Compound  Symmetry  System  Method  Remark  Result  expt.
Ta2PtSe2S4  No. 12  -  HSE06  -  calculated energy gap 0.00 eV  -
Ba4NiRhZn2  P-6m2  -  r2SCAN+rVV10  -  shear modulus 5.5 GPa; E 15.3 GPa; Poisson's coefficient ν 0.38; density 4.91 g/cm³; inverse volume compressibility 19.2 GPa; Ranganathan–Ostoja-Starzewski anisotropy index 4.9  -
Mg2HfCu9  No. 166  cobalt substituting for copper (site 1 of 3), 1 in 36  PBEsol  -  electronic density of states near the Fermi level (within about 0.4 eV) 0.528 states/eV per atom; spin polarization near EF -1.95 %  -
Ca2PdZn4Si3  P-4m2  -  r2SCAN  -  EFG Vzz (Ca) -1.13 ×10²¹ V/m²; ηQ(Ca) 0.74; Ca quadrupolar coupling constant CQ (absolute value) 1.12 MHz; frequency of the uppermost Ca NQR line 0.225 MHz  -
layered perovskite potassium tetrafluoronickelate(II)  -  (001) facet, 19.4 Å film  PET-OMat-S (machine-learned potential)  not the ground state  γ_surf 0.19 J/m2  -
BaSr3Li4Sb4  C2/m  -  evGW@r2SCAN  -  calculated lowest direct bandgap 1.848 eV  -
Rb2Cd2Si2O7  No. 162  -  r2SCAN  -  calculated energy gap 3.20 eV  -
Ba2BiSbS5  No. 36  -  r2SCAN + spin-orbit coupling  The undoped crystal's own electrons and holes change the coefficient by 10 μV/K or more up to 10²⁰ per cm³ at 300 K, up to 10²⁰ at 600 K and up to 10²⁰ at 900 K, and the second set's often at heavier doping and lower temperature too. Those values hang on the gap, and on giving electrons and holes the same relaxation time. r2SCAN can close a real gap. HSE06 gives these bands a gap of 0.22 eV  thermopower S (undoped, c direction, 300 K) 180 uV/K; thermopower S (undoped, c direction, 600 K) 182 uV/K; thermopower S (undoped, c direction, 900 K) 183 uV/K  -
NaC2O2  No. 14  -  r2SCAN  -  average on-site force constant of Na 48 N/m; average on-site force constant of C 784 N/m; average on-site force constant of O 394 N/m  -
Cs2KRuF6  No. 225  -  r2SCAN  -  EFG Vzz (F) 11.1 ×10²¹ V/m²; ηQ(F) 0.00  -
monolayer WS2 on Nb(110)  -  -  r2SCAN+rVV10 with HSE06 band edges  this method failed a lab check: a barrier's change between two contacts, against spectra  n-type barrier height 0.803 eV; p-type barrier height 1.263 eV  -
Y2ZnGa2  No. 127  -  r2SCAN  -  calculated energy gap 0.00 eV  -
BaAgBi  No. 194  (10-10) facet, outermost layer Ag (out of AgBi), subsurface Bi (out of AgBi) and 2 Ba  r2SCAN+rVV10  -  out-of-plane displacement of outer silver atoms (positive away from the slab centre) -0.36 Å  -
Ti3Pd4Al2  C2/m  -  r2SCAN  -  ΔHf -0.70 eV atom⁻¹  -
double perovskite Ba2DySbO6  -  -  DD-r2SCANH  4f levels left out  calculated energy gap 6.92 eV  band gap 4.52 eV (UV-Vis reflectance)
RbNa2BO3  No. 59  electron transport  r2SCAN + spin-orbit coupling  -  Seebeck coefficient S at T = 300 K and doping concentration 1e+18 cm⁻³ -396 uV/K; Seebeck coefficient S at T = 300 K and doping concentration 1e+19 cm⁻³ -206 uV/K; Seebeck coefficient S at T = 300 K and doping concentration 1e+20 cm⁻³ -65 uV/K  -
Al2CS  No. 122  fluorine substituting for sulfur  r2SCAN with HSE06 band edges  -  charge-state transition level (+/0) referenced to the VBM 2.48 eV; donor ionization energy (+/0) 0.05 eV  -
EuGa2Se4  Fddd  -  PBE0  -  calculated energy gap 3.02 eV  -
Mg6Ir3Zn  No. 12  -  r2SCAN  -  resistivity × MFP, worst axis 36.3 ×10⁻¹⁶ Ω m²  -
MoB2S4  No. 164  -  HSE06  -  calculated min. direct gap 2.43 eV  -
Sc2SbSe  No. 166  -  HSE06  -  volume per atom 22.6 Å³/atom  -
CaZn2P2  No. 164  (10-11) facet, 9.2 Å film  HSE06@PBE  -  surface ionization energy 5.35 eV  CaZn2P2 (P-3m1): surface ionisation energy 5 eV (powder, photoelectron yield spectroscopy)
Sr20Ag33  No. 12  -  r2SCAN+rVV10  -  density 6.22 g/cm³; E_hull (compound itself excluded from the hull) 33 meV/atom; E_coh per atom 2.94 eV atom⁻¹; density of states at the Fermi level 0.38 per eV per atom  -
Sc6NiCu5  No. 65  -  r2SCAN  -  spectral extent of optical hyperbolicity 0.00 eV; mean imaginary dielectric constant ε₂ due to interband transitions at wavelengths of 800 to 2500 nm 20  -
Hf2TiS3Se3  P3m1  -  r2SCAN+D3(BJ)  -  volume per atom 22.7 Å³/atom  -
CuSbS  No. 62  -  r2SCAN+rVV10  -  density 5.44 g/cm³; E_hull (compound itself excluded from the hull) 49 meV/atom; E_coh per atom 3.53 eV atom⁻¹  -
sulfur dioxide  No. 41  at 3 GPa  BEEF-vdW  -  lowest Γ-point phonon frequency excluding acoustic modes (imaginary reported as negative) 73.66 cm⁻¹  -
CdPtBr5  No. 15  -  r2SCAN+rVV10  -  ⟨q_Bader⟩(Cd) 1.06 e; ⟨q_Bader⟩(Pt) 0.54 e; ⟨q_Bader⟩(Br) -0.32 e  -
Ga3VO7  No. 160  electron transport  HSE06 + spin-orbit coupling  The electrons are so heavy that they may hop rather than move in bands, which the calculation assumes  Seebeck coefficient S at T = 600 K and doping concentration 1e+18 cm⁻³ -874 uV/K; Seebeck coefficient S at T = 600 K and doping concentration 1e+19 cm⁻³ -675 uV/K; Seebeck coefficient S at T = 600 K and doping concentration 1e+20 cm⁻³ -477 uV/K; Seebeck coefficient S at T = 600 K and doping concentration 1e+21 cm⁻³ -277 uV/K  -
Mg2Cd3Se3S2  No. 8  -  r2SCAN  -  total (electronic + ionic) dielectric constant 8.2  -
Hf3GeO8  No. 121  (001) facet, outermost layer 2 O, subsurface 2 Hf, from the bulk band edges  HSE06  -  surface ionization energy 8.91 eV  -
GaAl2P3  No. 44  -2% uniaxial strain along [100]  PBEsol  without LO-TO splitting  highest optical phonon frequency at Γ 444 cm⁻¹  -